Within HSE06, Zn<sub>4</sub>SSe<sub>2</sub>Te [Pmm2, no. 25] (under +3.6% shear between [100] and [010]) (remark: without LO-TO splitting) is found to have a highest phonon wavenumber at q = 0 (without LO–TO splitting) of 288 cm^-1. Within r2SCAN, the (130) surface of Ta3AlC [Cmcm] (ending in Al over 3 Ta) is found to have a WF of 4.55 eV. Cs<sub>2</sub>ZnSn [Cmcm, no. 63] was studied in r2SCAN, where its effective mass of electrons along the crystallographic a axis equals 0.53 m₀, its effective electron mass in the b direction equals 0.65 m₀ and its effective electron mass in the c direction equals 1.5 m₀. ZnBeSi<sub>2</sub>N<sub>4</sub> [I-4, no. 82] (T/K = 300) was studied in r2SCAN, where its 50% quantile of the κ<sub>L</sub>-weighted phonon frequency distribution for a 100 nm grain size equals 157 cm^-1 and its 90% quantile of the κ<sub>L</sub>-weighted phonon frequency distribution for a 100 nm grain size equals 438 cm^-1. Fr<sub>3</sub>Mn<sub>2</sub>Cl<sub>7</sub> [I4/mmm, no. 139] was studied in r2SCAN+U+rVV10 shifted to the HSE06 gap, where its long-wavelength limit of the optical refractive index n<sub>∞</sub> equals 1.76, its electronic dielectric constant equals 3.11, its real refractive index (589 nm) equals 1.79, its optical anisotropy Δn in the long-wavelength limit equals 0.000, its optical birefringence at 589 nm equals 0.000 and its Abbe number equals 41. Within r2SCAN, NiAsSe [P2<sub>1</sub>3, no. 198] (remark: without LO-TO splitting) is found to have a highest phonon wavenumber at q = 0 (without LO–TO splitting) of 246 cm^-1. Within vdW-DF3-opt2, spinel cadmium ferrite [Fd-3m, no. 227] is found to have a cell volume per atom of 11.8 Å³/atom. Within r2SCAN+rVV10, CrSnS<sub>3</sub> [R-3, no. 148] is found to have a net spin moment of 0.00 μ_B/atom. Within r2SCAN, Cr2S3 [R-3c] is found to have a highest magnetic moment on any atom of 2.79 μ_B, a μ<sub>0M</sub> of 0.82 T and an energetic preference for ferromagnetism over the lowest-lying alternative ordering of 24.4 meV per magnetic atom. In the lab, Cr2S3 (β, R-3) shows an ordered moment of 1.82 μB (for Cr, 4.2 K, Cr III site). The (100) surface of LaBS3 [P21/m] (10.0 Å film) was studied in PBEsol, where its calculated direct band gap equals 1.399 eV. As measured, bulk LaBS3 (Pna21) has a band gap of 2.9 eV (powder, diffuse reflectance). Within r2SCAN, BaMgPt<sub>2</sub>Ga [I-4m2, no. 119] is found to have an intraband plasma frequency of 4.63 eV, a root-mean-square Fermi velocity of 6.19 ×10⁵ m/s, a product of electrical resistivity ρ and carrier mean free path λ of 14.9 ×10⁻¹⁶ Ω m², a smallest intraband plasma frequency of 4.16 eV, a largest principal plasma frequency of 4.84 eV and a product of resistivity and electron mean free path along the most favourable axis of 13.3 ×10⁻¹⁶ Ω m². Ti<sub>2</sub>MnNi<sub>2</sub>CoAl<sub>2</sub> [P-4m2, no. 115] was studied in HSE06, where its calculated band gap equals 0.00 eV. Within r2SCAN, Sc3NiRh2Ga3 [P-62m] is found to have a CIELAB lightness of 77, a CIELAB a* of -4, a CIE b* of -1 and a colour coordinate C* (CIELAB) of 4. AgCdAlF<sub>6</sub> [P-31c, no. 163] was studied in r2SCAN, where its energy above the convex hull equals 51 meV per atom, its cohesive energy per atom equals 4.19 eV per atom and its D<sub>calc</sub> equals 4.82 g/cc. Within r2SCAN with HSE06 band edges, a selenium monovacancy in CdZn<sub>4</sub>Se<sub>4</sub>S [Imm2, no. 44] (Wyckoff position 4d (0, 0.3, 0.27), growth conditions most favorable for the defect) (remark: further charges may be stable) is found to have a defect formation energy E^f for a mid-gap Fermi level of 1.77 eV. Neutral antisite nitrogen on the zinc sublattice in Mn<sub>6</sub>ZnGeN<sub>2</sub> [P4/mmm, no. 123] (40-atom simulation cell) was studied in PBEsol+DMFT, where its largest local d moment surviving at long times in the paramagnet equals 3.445 μ_B and its max. d-shell μ<sub>inst</sub> equals 3.658 μ_B. Cr3Mn3B4 [Amm2] was studied in r2SCAN (remark: metallic, and in good metals electrons carry most of the heat), where its ratio of bulk modulus to shear modulus equals 1.18, its longitudinal sound velocity equals 8.54 km/s, its transverse sound velocity equals 5.39 km/s, its average speed of sound equals 5.93 km/s, its Debye temp. equals 850 K and its κ<sub>ph</sub>,min equals 2.5 W/(m K). Within r2SCAN, Mg<sub>8</sub>Ru [I4/mmm, no. 139] is found to have an average net Bader charge per Ru atom of -5.90 e. C<sub>10</sub>H<sub>16</sub>O<sub>4</sub> [P2<sub>1</sub>, no. 4] was studied in r2SCAN+rVV10, where its electron effective mass for density of states calculations equals 6.4 m₀, its conduction band effective density of states N<sub>c</sub> at room temperature equals 4.1e+20 per cm³, its gap to the next-higher conduction band equals 0.00 eV, its effective mass of a hole (m*<sub>h</sub>) equals 12 m₀, its valence band DOS mass equals 12 m₀ and its N<sub>V</sub> (300 K) equals 1e+21 per cm³. CsLaP<sub>4</sub>O<sub>12</sub> [P2<sub>1</sub>, no. 4] was studied in r2SCAN, where its stiffness matrix element C<sub>11</sub> equals 88.4 GPa, its stiffness matrix element C<sub>12</sub> equals 32.2 GPa, its stiffness matrix element C<sub>13</sub> equals 25.2 GPa, its stiffness matrix element C<sub>22</sub> equals 79.5 GPa, its stiffness matrix element C<sub>23</sub> equals 30.7 GPa and its stiffness matrix element C<sub>33</sub> equals 70.2 GPa. LaMo<sub>3</sub>(BO<sub>3</sub>)<sub>4</sub> [R32, no. 155] was studied in r2SCAN+U, where its stiffness matrix element C<sub>11</sub> equals 300 GPa, its stiffness matrix element C<sub>12</sub> equals 156 GPa, its stiffness matrix element C<sub>13</sub> equals 128 GPa, its stiffness matrix element C<sub>33</sub> equals 167 GPa, its stiffness matrix element C<sub>44</sub> equals 49.1 GPa and its stiffness matrix element C<sub>14</sub> equals 42.0 GPa. Substitutional lithium on the cadmium site in Mg<sub>2</sub>CdTe<sub>3</sub> [Cc, no. 9] (optimal growth conditions for forming the defect) was studied in r2SCAN+rVV10 with HSE06 band edges (remark: further charges may be stable), where its ΔE<sub>f</sub>(q = +1) with the Fermi energy at the VBM equals 1.22 eV, its ΔE<sub>f</sub>(q = 0) with the Fermi energy at the VBM equals 0.99 eV and its ΔE<sub>f</sub>(q = -1) with the Fermi energy at the VBM equals 1.55 eV. Hf5Rh4Zn [P4/mmm] was studied in r2SCAN, where its interband contribution to ε<sub>2</sub> at 3 eV equals 9.0 and its interband contribution to ε<sub>2</sub> at 5 eV equals 12. Gd<sub>3</sub>MnB<sub>7</sub> [Cmcm, no. 63] was studied in r2SCAN, where its G-modulus equals 131 GPa, its elastic modulus equals 306 GPa, its Poisson ratio equals 0.17, its D<sub>calc</sub> equals 7.74 g/cc, its bulk modulus equals 154 GPa and its universal anisotropy equals 0.10.